Computed values

We ran r2SCAN meta-GGA on PbMg(SO4)2 [C2/m] and found that its electrons per atom (filled shells, O 2p) is 4.9 and its band centre from the valence band top (filled shells, O 2p) is -2.83 eV.
We ran r2SCAN meta-GGA on MnIr2Zn [#225] and found that its states at the Fermi level is 0.53 per eV per atom.
When conduction electrons in hexagonal samarium trihydride [#165] is calculated with r2SCAN + spin-orbit coupling (remark: The undoped crystal's own electrons and holes change the coefficient by 10 μV/K or more up to 10¹⁸ per cm³ at 300 K, up to 10¹⁹ at 600 K and up to 10¹⁹ at 900 K, and the second set's often at heavier doping and lower temperature too. Those values, of which some even have their sign reversed, hang on the gap, and on giving electrons and holes the same relaxation time. r2SCAN usually makes a gap too narrow. In the DFT code and without spin-orbit coupling, HSE06 gives these bands a gap of 0.43 eV), the Seebeck coefficient at 600 K (doping 1e+18 per cm³) is -1 μV/K, the Seebeck coefficient at 600 K (doping 1e+19 per cm³) is -179 μV/K and the Seebeck coefficient at 600 K (doping 1e+20 per cm³) is -115 μV/K.
When K substituting for Sr in Sr2Ca2Au [C2/m] (1 in 12) is calculated with r2SCAN meta-GGA (remark: doubtful: the cells may differ in a second way, such as a distortion that only some of them made, so their differences needn't come from the stated change), the density of states within about 0.4 eV of the Fermi level is 0.949 states/eV per atom.
When V3MoO6 [R3] is calculated with HSE06 hybrid DFT, the largest atomic moment is 1.54 μB, the magnetisation is 0.00 T and the lead of parallel spins over the best other order is -99 meV per magnetic atom.
When amorphous Sb32Ge13Te55 is calculated with r2SCAN+rVV10 (remark: a learned potential made the glass), the harmonic heat capacity (100 K) is 0.175 J/(g K), the harmonic heat capacity (150 K) is 0.193 J/(g K), the harmonic heat capacity (200 K) is 0.200 J/(g K), the harmonic heat capacity (250 K) is 0.204 J/(g K), the harmonic heat capacity (300 K) is 0.206 J/(g K) and the harmonic heat capacity (400 K) is 0.208 J/(g K).
We ran r2SCAN+rVV10 on the (40-3) face of Ti5Fe2Ru8Sn2Si3 [#12] (spin-restricted) and found that its surface energy is 2.83 J/m².
When NaSrBiSe3 [#12] is calculated with r2SCAN meta-GGA, the formation energy is -1.35 eV per atom.
When InNbOCl4 [#5] is calculated with r2SCAN+rVV10, the hole density of states mass is 1.3 m_e, the effective density of valence states at 300 K is 3.6e+19 per cm³ and the distance to the next valence band is 1.50 eV.
We ran HSE06 hybrid DFT on LaAlN2 [#122] and found that its computed least direct gap is 3.41 eV and its computed band gap with spin-orbit coupling is 3.15 eV.
When hexagonal MoTe2(0001) on a trigonal Hf2N2S(0001) substrate is calculated with r2SCAN+rVV10, the work of separation is 0.60 J/m², the shortest distance across is 3.21 Å and the interface dipole is -0.97 eV.
We ran r2SCAN meta-GGA on the 193Ir Mössbauer resonance in NiIrZnGa [#216] and found that its isomer shift against Ir metal (Ir) is -0.37 mm/s and its quadrupole splitting (Ir) is 0.00 mm/s.
We ran r2SCAN meta-GGA on NbW [#227] and found that its plasma frequency is 7.96 eV, its rms Fermi velocity is 7.86 ×10⁵ m/s and its resistivity times mean free path is 6.76 ×10⁻¹⁶ Ω m².
When Fe4P3 [#12] is calculated with r2SCAN meta-GGA, the plasma frequency is 1.83 eV, the rms Fermi velocity is 2.10 ×10⁵ m/s, the resistivity times mean free path is 34.3 ×10⁻¹⁶ Ω m², the lowest plasma frequency is 1.01 eV, the highest plasma frequency is 2.16 eV and the resistivity times mean free path along best axis is 22.3 ×10⁻¹⁶ Ω m².
When NdAuIn [P-62m] is calculated with r2SCAN meta-GGA, the mean Bader charge (Nd) is 1.55 e, the mean Bader charge (Au) is -1.52 e and the mean Bader charge (In) is -0.03 e.
We ran N12 on V2Ti2O7 [Fd-3m] (on the lattice of Al2Ti2O7) and found that its density of states within about 0.4 eV of the Fermi level is 0.378 states/eV per atom, its spin polarisation near the Fermi level is 76.41 % and its largest spin moment on one atom is 1.815 μB.
We ran r2SCAN+U on FePO4·H2O [#15] (absolute temperature 300 K) and found that its cubic forces at classical thermal displacements percent of harmonic is 15, its four phonon percent of heat carrying phonons scattering is 14 and its tunnelling percent of conductivity is 7.
We ran r2SCAN meta-GGA on Ca2MgPd4As3 [#115] and found that its field gradient Vzz (Ca) is 1.05 ×10²¹ V/m², its field gradient's asymmetry (Ca) is 0.84, its quadrupole coupling size (Ca) is 1.04 MHz, its highest NQR line (Ca) is 0.206 MHz and its field gradient Vzz (Mg) is -0.02 ×10²¹ V/m².
We ran r2SCAN + spin-orbit coupling on Sc2ZrCo3 [#164] and found that its orbital moments (spins along c, Zr) is -0.007 μB.
When a Ta atom occupying a Se lattice site (Ta_Se) in 2H β-gallium(II) selenide (1 out of 16) is calculated with r2SCAN+D3(BJ), the net spin moment of the cell is 1 μB and the largest spin moment on one atom is 0.616 μB.
We ran CAM-B3LYP on CsRb2PF6 [R3] and found that its elastic constant C33 is 17.84 GPa, its elastic constant C44 is 1.69 GPa, its Poisson's ratio (Hill average) is 0.395, its longitudinal speed of sound in a polycrystal is 2.029 km/s, its transverse speed of sound in a polycrystal is 0.846 km/s and its elastic Debye temperature is 101.9 K.
We ran r2SCAN meta-GGA on NiPd4 [#166] (remark: metallic, and in good metals electrons carry most of the heat) and found that its bulk over shear modulus is 2.68, its longitudinal sound speed is 4.93 km/s, its transverse sound speed is 2.46 km/s, its mean sound speed is 2.76 km/s, its Debye temperature is 339 K and its minimum lattice thermal conductivity is 0.93 W/(m K).
We ran r2SCAN meta-GGA on RhZn2In [#119] and found that its absorption of a small sphere in water (400 to 700 nm) is 12 μm²/μm³ and its absorption of a small sphere in water (700 to 1350 nm) is 6.2 μm²/μm³.
When Ag2GeS3 [#9] is calculated with HSE06 hybrid DFT, the computed least direct gap is 2.13 eV and the computed band gap with spin-orbit coupling is 2.02 eV. Experimentally, Ag2GeS3 (Cmc21) has a smallest direct gap of 2.13 eV (powder, UV-vis diffuse reflectance) and a band gap of 1.98 eV (optical absorption edge).
When NiAgB2Cl8 [P-3m1] is calculated with MGGAC, the computed band gap is 0.00 eV.
When RbBa2Bi2O7 [#107] is calculated with r2SCAN meta-GGA, the states at Fermi level with spin-orbit coupling is 0.11 per eV per atom.
When conduction electrons in CaHfGe2O7 [#5] is calculated with HSE06 + spin-orbit coupling, the Seebeck coefficient at 600 K (doping 1e+18 per cm³) is -482 μV/K, the Seebeck coefficient at 600 K (doping 1e+19 per cm³) is -287 μV/K and the Seebeck coefficient at 600 K (doping 1e+20 per cm³) is -116 μV/K.
When Pd2HfIn [#225] is calculated with r2SCAN meta-GGA, the formation energy is -0.73 eV per atom.
We ran r2SCAN meta-GGA on BaAg2AuZn [#107] and found that its density is 8.681 g/cm³, its mean distance to the nearest neighbour is 2.769 Å, its lattice constant a is 4.577 Å, its lattice constant c is 11.24 Å and its mean distance from the Ag site to its 8 nearest neighbours is 2.996 Å.
When perovskite-type LaRh3B is calculated with r2SCAN meta-GGA, the bulk modulus is 176 GPa.
When rock-salt thulium arsenide [#225] is calculated with r2SCAN+D4, the volume is 23.1 Å³ per atom. When TmAs (Fm-3m) is measured, the volume is 23.28 Å³/atom (diffraction).
We ran r2SCAN meta-GGA on TiTa2VC4 [#10] and found that its electrons per atom (filled shells, Ti 3d) is 2.7, its band centre from the Fermi level (filled shells, Ti 3d) is -3.95 eV, its electrons per atom (filled shells, Ta 5d) is 3.7, its electrons per atom (filled shells, V 3d) is 3.7, its band centre from the Fermi level (filled shells, V 3d) is -3.22 eV and its electrons per atom (filled shells, C 2p) is 3.4.